Computed values

Q: What does r2SCAN give for ordered Na0.5Li0.5MgF3 (Pmc21)?
A: The V/N is 10.8 Å³ per atom.

Task: estimate the r2SCAN result for Na2La2Sb2O (I4/mmm).
Answer: V/N 30.0 Å³ per atom

Task: estimate the PBEsol result for half-Heusler LiZnN.
Answer: G_VRH 93.76 GPa, Hill-averaged Young's modulus 226.1 GPa, stiffness matrix element C11 293.7 GPa, stiffness matrix element C12 45.12 GPa and stiffness matrix element C44 77.55 GPa

Task: estimate the PBEsol result for 3R-CaGe2.
Answer: V/N 23.4 Å³ per atom

Task: estimate the LAK result for F substituting for O (site 3 of 3) in Al4CO4 (Cmc21) (1 in 16).
Answer: calculated widest gap in the density of states around EF 4.211 eV and calculated highest occupied to lowest unoccupied eigenvalue gap 0.000 eV

Q: What does r²SCAN+rVV10 give for Th2AsPo5 (Amm2)?
A: The formation energy is -0.81 eV/atom.

Q: What does r²SCAN+rVV10 give for CrI2 (Cmc21)?
A: The V/N is 33.4 Å³ per atom.
Measurements on it find a volume of 33.43 Å³/atom (diffraction).

Q: What does PBEsol give for V3W (Fm-3m)?
A: The polycrystalline longitudinal sound velocity is 5.457 km s⁻¹, the speed of sound (shear waves, polycrystal) is 2.366 km s⁻¹ and the elastic Debye temperature θD is 333.2 K.